Computed values

When BaTh6Pt3 [P6_3mc] is calculated with r2SCAN, the theoretical density is 11.87 g cm⁻³, the energy relative to competing phases is 152 meV per atom, the cohesive energy Ec is 6.11 eV atom⁻¹ and the density of states at the Fermi level is 0.96 per eV per atom. We ran r2SCAN on NbP [Cmcm] and found that its heat of formation is -0.82 eV atom⁻¹. We ran r2SCAN on Er2NiSb2 [R3m] (remark: the crystal is unstable) and found that its energy released on O2 uptake is 10.09 eV per molecule. When WCoSi [P4_122] (spin-unpolarized) is calculated with r2SCAN, the mean atomic volume is 12.0 Å^3/atom. When LiRu2Ir [P3m1] is calculated with r2SCAN, the theoretical density is 12.09 g cm⁻³, the energy relative to competing phases is 166 meV per atom, the cohesive energy Ec is 5.31 eV atom⁻¹ and the density of states at the Fermi level is 0.58 per eV per atom. When Cs2PbSnI6 [Pmc2_1] (+0.75% (001) biaxial strain) is calculated with HSE06@PBE, the calculated direct band gap is 2.778 eV. Experiment gives CsPb0.5Sn0.5I3 (alloy, Pnma) a band gap of 1.34 eV (film, optical absorption). We ran r2SCAN+U+rVV10 on Cs3MnI5 [I4/mcm] and found that its theoretical density is 4.34 g cm⁻³ and its energy relative to competing phases is 0 meV per atom. When the (110) surface of rock-salt CsCl [Fm-3m] (9.8 Å film) is calculated with LDA, the calculated bandgap energy is 4.18 eV. In the lab, bulk CsCl (Pm-3m) shows a band gap of 8.1 eV.